Compound & Symmetry & System & lab value & Method & Remark & Result \\
\hline
Mg₂Ir₆B & Fm3̄m & (100) facet & - & DFT-r2SCAN & - & work function 4.04 eV \\
CaAgBi & P6̄2m & - & - & r2SCAN+rVV10 & - & CIE L* 77; CIELAB red-green coordinate a* -4; CIELAB yellow-blue coordinate b* 1; chroma C* 4 \\
MnNi₂ZnN & P4/mmm & - & - & DFT-r2SCAN & - & NN Mn–N separation 1.90 angstrom; NN Ni–N separation 1.90 angstrom; NN Ni–Zn separation 2.69 angstrom \\
Pt₉InAl₂ & P4/mmm & - & - & DFT-r2SCAN & - & ρλ along the worst axis 16.7 ×10⁻¹⁶ Ω m² \\
calcium plumbate & I4/mmm & - & Ca2PbO4 (orthorhombic, Pbam): band gap = 2.94 eV (powder) & evGW0@r2SCAN & - & computed E_g 2.86 eV \\
orthorhombic germanium selenide & - & substitutional Nd on the Ge site & - & r2SCAN+rVV10 with HSE06 band edges & further charges may be stable; 4f levels left out & (+1/0) donor level above the valence band 1.35 eV; donor ionization energy (+1/0) 0.01 eV \\
Ba₂Y₂O₅ & C2/m & uniaxially strained by -4.5% along [100] & - & DFT (LDA) & - & computed E_g 2.60 eV \\
Sc₅HfP₆ & C2/m & - & - & DFT-r2SCAN & - & NN Hf–P separation 2.63 angstrom; NN Sc–P separation 2.65 angstrom \\
ZnPtF₆(011̄2)/CdP₂(010) & - & - & - & r2SCAN+rVV10 with HSE06 band edges & - & valence band step from CdP₂ to ZnPtF₆ -3.07 eV; conduction band step from CdP₂ to ZnPtF₆ -0.92 eV \\
Hf₃Ta₃Sn₂ & R32 & - & - & HSEsol & - & density of states N(E) averaged over approximately E_F ± 0.4 eV 0.757 states/eV per atom; frequency of the highest optical mode at Γ in the computed cell 213.0 cm⁻¹ \\
H-terminated diamond(001) with a ScIr overlayer & - & - & - & DFT-r2SCAN & - & interface energy 1.96 J/m2 \\
Bi₆TiO₈(PO₄)₂ & C2 & - & - & DFT-r2SCAN & - & volume per atom 13.8 A^3/atom \\
Cu₂CdSiS₄ & Pmn2₁ & using the r²SCAN-relaxed structure & band gap = 2.45 eV (orthorhombic) & an optimally tuned hybrid with spin-orbit coupling & - & computed smallest direct gap 2.61 eV \\
Li₃FeH₇ & Cm & - & - & DFT-r2SCAN & - & volume per atom 6.8 A^3/atom \\
beta-silicon nitride & - & (112̄0) facet, differently terminated & Si3N4 (phase not stated): mean surface energy = 1.8 J/m² (clean powder) & DFT-r2SCAN & - & surface energy γ 3.45 J/m2 \\
LaPd2In & P63/mmc & (10-12) surface, ending in Pd over LaPd & - & DFT-r2SCAN & - & work function 3.50 eV \\
Cr₂Mn₄GeSiC₂ & Amm2 & - & - & r2SCAN+DMFT at 600 K with a fixed double counting & - & magnetic-ion contribution to the states at the poorer edge of the DMFT gap (0 if there is no gap or a wide band sets it) 0.00 % \\
Ti₂Co₂Au & P4/mbm & - & - & DFT-r2SCAN & - & log-log slope of magnetic moment versus volume 6.48; bulk modulus 161 GPa \\
Na₃Y₂BiSe₆ & C2/m & - & - & DFT-HSE06 & - & computed smallest direct gap 3.51 eV; computed band gap with SOC 2.62 eV; computed min. direct gap (incl. SOC) 2.71 eV \\
CrB-type manganese monoboride & - & +0.8% isotropic strain within the (010) plane & - & HISS & - & density of states N(E) averaged over approximately E_F ± 0.2 eV 0.234 states/eV per atom; spin polarization ratio near the Fermi energy -17.70 %; highest spin moment of any atom 2.913 Bohr magnetons \\
HoRu₃B₂ & P6/mmm & - & - & DFT-r2SCAN & - & unscreened plasma energy ħω_pl 4.6 eV; Fermi velocity v_F (rms) 0.42 ×10⁶ m/s; N(E_F) for both spins 0.58 per eV per atom; Eliashberg coupling constant λ 0.73; transport EPC parameter 0.80; λ_tr-weighted median phonon energy 15 meV \\
Sc₃GeTe₂ & C2/c & - & - & DFT-r2SCAN & - & interband contribution to ε_2 at 3 eV 10; interband contribution to ε_2 at 5 eV 8.2 \\
Mg₃Zn₁₆AlO(OH)₂₀F₁₉ & P1 & - & - & DFT-HSE06 & - & computed E_g 5.06 eV \\
Mn₃NiP₂ & Pmc2₁ & - & - & DFT-r2SCAN & - & D(E_F) 0.16 per eV per atom \\